DFT results

According to r2SCAN+U, KBaNpO4 in I4mm has a calculated least direct gap of 2.01 eV and a calculated band gap with spin-orbit coupling of 1.77 eV.
According to DFT (r2SCAN), CdPbF6 in R-3 (remark: without LO-TO splitting) has a top optical phonon of 541 cm-1.
At the r2SCAN and r2SCAN+rVV10 level, BaYAgSe2S in Cmcm shows a highest polar longitudinal frequency of 279 cm-1.
According to DFT (r2SCAN), Zr4PdZn in P4/mmm has a field gradient Vzz (Pd) of -6.88 ×10²¹ V/m², a field gradient's asymmetry (Pd) of 0.00, a quadrupole coupling size (Pd) of 110 MHz, a highest NQR line (Pd) of 32.9 MHz, a field gradient Vzz (Zn) of -1.22 ×10²¹ V/m² and a field gradient's asymmetry (Zn) of 0.00.
At the DFT (r2SCAN) level, orthorhombic ZnGeN2 in Pna21 shows a net moment of 0.0 μB/atom.
Measurements on C9H9Cl2NO (P-1) find a volume of 12.08 Å³/atom (293 K, diffraction). At the r2SCAN+rVV10 level, C9H9Cl2NO in P-1 shows a volume of 11 Å³/atom.
According to r2SCAN+U+rVV10, Sr2CrO3Br in P4/nmm (absolute temperature 600 K) has a lattice thermal conductivity (a) of 2.9 W/(m K) and a lattice thermal conductivity (b) of 2.9 W/(m K).
At the DFT (r2SCAN) level, LaNi2In in Pmma shows an interband ε2 (0.5 eV) of 74, an interband ε2 (0.75 eV) of 58, an interband ε2 (1 eV) of 39, an interband ε2 (1.25 eV) of 32, an interband ε2 (1.5 eV) of 22 and an interband ε2 (2 eV) of 17.
At the MACE-MPA-0+D3(BJ) (machine-learned potential) level, ordered Sn0.5Ge0.5O2 in Pmmm shows a lowest optical phonon at the zone centre (negative if imaginary) of 90.33 cm⁻¹.
According to DFT (r2SCAN), K2Ac2Ti3O10 in I4/mmm has a shear modulus of 58.8 GPa, a Young's modulus of 151 GPa, a Poisson ratio of 0.28, a density of 6.02 g/cm³, a hydrostatic bulk modulus of 111 GPa and a universal anisotropy index of 1.1.
According to r2SCAN+rVV10 with HSE06 band edges, a tetragonal CoSn2(101) contact on monoclinic As2Se3(010) (remark: this method failed a lab check: a barrier's change between two metals on one substrate) has an electron barrier of 0.97 eV and a hole barrier of 0.99 eV.
According to r2SCAN+U, CsCr2ThO8 in P-1 has a nearest neighbours (Cr–O) of 1.59 Å, a nearest neighbours (Th–O) of 2.19 Å and a nearest neighbours (Cs–O) of 3.25 Å.
According to DFT (r2SCAN), Ba2Pd4ZnIn3 in P-4m2 has a resistivity times mean free path along worst axis of 28.1 ×10⁻¹⁶ Ω m².
According to DFT (r2SCAN), PdAgZn6 in P-6m2 has a mean Bader basin volume (Pd) of 18.0 Å³, a mean Bader basin volume (Ag) of 17.4 Å³ and a mean Bader basin volume (Zn) of 13.2 Å³.
According to r2SCAN+rVV10, C10H24CdCl2N4S2 in P-1 has an energy of formation of -0.3 eV/atom.
At the r2SCAN+rVV10 level, cubic Ti2C(111)/orthorhombic Ag2SeO4(001) shows a shortest distance across of 1.90 Å and an interface dipole of -0.740 eV.
According to r2SCAN+rVV10, the (0 1 0) facet of orthorhombic SiS2 has a surface energy of 0.1 J/m2.
At the DFT (r2SCAN) level, Sc2Ir5B4 in Fmmm shows a volume of 13 Å³/atom.
According to r2SCAN+rVV10, C28H26Si2 in P-1 has an electron density of states mass of 4.6 m_e, an effective density of conduction states at 300 K of 2.4e+20 per cm³, a distance to the next conduction band of 1.78 eV, a hole mass of 7.7 m_e, a hole density of states mass of 7.1 m_e and an effective density of valence states at 300 K of 4.8e+20 per cm³.
According to hybrid DFT (HSE06), LaRhAs2 in Cmcm has a calculated band gap of 0.0 eV.
At the r2SCAN+U level, KNiRhF6 in Imma shows a volume of 15 Å³/atom.
According to r2SCAN + SOC, NbFeNiGa in I-4m2 has a magnetic anisotropy constant of -0.34 MJ/m³ and a magnetic anisotropy energy of -0.11 meV per magnetic atom.
According to r2SCAN+D3(BJ), a sheet of HfS2 in R-3m (3 layers) has a cleavage energy of 0.3 J/m2.
According to DFT (r2SCAN), Pr2NiGa12 in P4/nbm has a nearest neighbours (Ga–Ga) of 2.45 Å, a nearest neighbours (Ni–Ga) of 2.48 Å and a nearest neighbours (Pr–Ga) of 3.16 Å.